At the self-consistent phonons (a learned potential corrected by PBEsol, on DFT's structure as the potential relaxed it when warm) level, Na3As (Fm-3m) (temperature: 300) shows a minimum static SCPH frequency in the superlattice at 300 K with a PBEsol-corrected potential of 25 cm⁻¹, a static SCPH frequency of the lowest cell-doubling mode at 300 K with a PBEsol-corrected potential of 25 cm⁻¹, a static frequency ω of the lowest-lying q = 0 optical phonon at T = 300 K by SCPH on a PBEsol-corrected potential of 92 cm⁻¹, a static frequency of the lowest zone-centre optic mode, provided it is polar, at 300 K from SCPH using a potential corrected to PBEsol of 92 cm⁻¹, a lattice anharmonicity σ from SCPH at 300 K, structure optimised using a machine-learned force field with a PBEsol correction of 0.37 and a SCPH volume V at T = 300 K using an interatomic potential corrected to PBEsol of 23.14 Å³/atom. Experimentally, Na3As (P63/mmc) has a volume of 25.17 Å³/atom (diffraction). According to MACE-MPA-0 (machine-learned potential), alpha′-Ag3In (Pm-3m) ((001)-plane biaxial strain: -1.5%, cell clamped out of plane) has a lowest zone-centre optic mode frequency (negative when imaginary) of 88.17 cm⁻¹. According to r2SCAN+U, double perovskite Ca2FeMoO6 has a volume per atom of 11.5 Å³/atom. In the lab, it shows a volume of 11.52 Å³/atom (diffraction). According to r2SCAN, MgCuAl (Pnma) (wavelength: 633, thickness: 10) has a CIE 1976 a,b chroma of 2, a fraction of incident solar radiation absorbed by a flat surface of 25 %, a daylight transmittance at a film thickness of 10 nm of 16 %, a hyperbolic bandwidth of 0.00 eV, a difference in reflectivity between polarization directions at a wavelength of 633 nm of 12 points and a volume-normalized absorption cross-section of a small spherical particle in water, averaged over λ = 400–700 nm of 11.0 μm² per μm³. According to PBE, K3TaTe4 (P-42_1c) has a volumetric mass density of 4.09 g cm⁻³, an energy relative to competing phases of -50 meV per atom and an atomisation energy per atom of 3.34 eV/atom. According to PET-OMAD-S (machine-learned potential), pyrite-type magnesium ditelluride has a G_H of 23.85 GPa, an isotropic Young's modulus in the Voigt–Reuss–Hill (VRH) scheme of 59.98 GPa, an elastic stiffness c11 of 72.98 GPa, an elastic stiffness c12 of 25.29 GPa, an elastic stiffness c44 of 23.86 GPa and a Hill-averaged Poisson ratio of 0.257. According to PBEsol, altaite (lead telluride) (under an applied pressure of 2 GPa) has a G_H of 29.90 GPa, an isotropic Young's modulus in the Voigt–Reuss–Hill (VRH) scheme of 75.71 GPa, an elastic stiffness c11 of 151.2 GPa, an elastic stiffness c12 of 5.34 GPa and an elastic stiffness c44 of 14.81 GPa. In the lab, PbTe (Fm-3m) at ambient pressure shows a C11 of 107.2 GPa (single crystal, 298 K, adiabatic). In the lab, PbTe (altaite, Fm-3m) at ambient pressure shows a C44 of 13.22 GPa (298 K). In the lab, PbTe (rock salt, Fm-3m) at ambient pressure shows a shear modulus of 21.1 GPa (ultrasonic sound velocity) and a Young's modulus of 54.1 GPa (ultrasonic sound velocity). In the lab, PbTe (Fm-3m) at ambient pressure shows a C12 of 7 GPa (single crystal, 300 K). According to PET-OMAD-S (machine-learned potential), NbW2 (I4/mmm) has an elastic stiffness c44 of 89.86 GPa, a Hill-averaged Poisson ratio of 0.333, an aggregate compressional wave velocity V_P of 4.813 km/s, a polycrystalline shear wave velocity of 2.409 km/s and an elastic Debye temperature θ_D of 317.4 K.